Computed values

r2SCAN run on PtGe2 (Pnnm) finished: atomic volume = 17.7 Å3/atom [observed: volume = 17.39 Å³/atom (diffraction)]
r2SCAN+rVV10 run on NbO₄Sr₂ (I4/mmm, #139) finished: atomic volume = 14.5 Å3/atom
PBE run on MgSiN₂ (magnesium silicon nitride) (P3m1, #156) finished: atomic volume = 11.1 Å3/atom
r2SCAN+rVV10 run on NaAlF₄ (sodium tetrafluoroaluminate) (Cmcm, #63) finished: atomic volume = 11.7 Å3/atom [observed: volume = 11.86 Å³/atom (293 K, diffraction)]
r2SCAN run on BaLi₂Mg₂Si₂ (R-3m, #166) finished: atomic volume = 22.5 Å3/atom [observed: volume = 22.52 Å³/atom (293 K, diffraction)]
LDA run on InSc₂Tc (Fm-3m, #225) finished: atomic volume = 18.0 Å3/atom
r2SCAN+rVV10 run on Bi₂BrO₄Y (P4/mmm, #123) finished: atomic volume = 17.1 Å3/atom [observed: volume = 17.10 Å³/atom (diffraction)]
r2SCAN+rVV10 run on NaN3 (R-3m) finished: atomic volume = 14.0 Å3/atom
r2SCAN run on H₂LaNiPb (P6₃/mmc, #194) finished: atomic volume = 15.3 Å3/atom
r2SCAN run on β-As₂BaZn₂ (I4/mmm, #139), spin polarization neglected finished: atomic volume = 23.0 Å3/atom [observed: As2BaZn2 (Pnma): volume = 23.19 Å³/atom (diffraction)]
r2SCAN+rVV10 run on Ge2ICl3 (Cm) finished: atomic volume = 32.6 Å3/atom
r2SCAN+SOC run on zincblende gallium antimonide (F-43m, #216) finished: atomic volume = 28.9 Å3/atom
r2SCAN run on PtSSi (Pca2₁, #29) finished: atomic volume = 16.3 Å3/atom
r2SCAN+rVV10 run on BiF₂STl (P3m1, #156) finished: atomic volume = 21.6 Å3/atom
PBEsol run on CuIn2Sn2 (C2/c), +0.5% biaxial strain in the (100) plane finished: atomic volume = 23.0 Å3/atom
LAK run on As₂BGa (R3m, #160), biaxial ε∥ = -0.75%, (0001) plane finished: atomic volume = 18.6 Å3/atom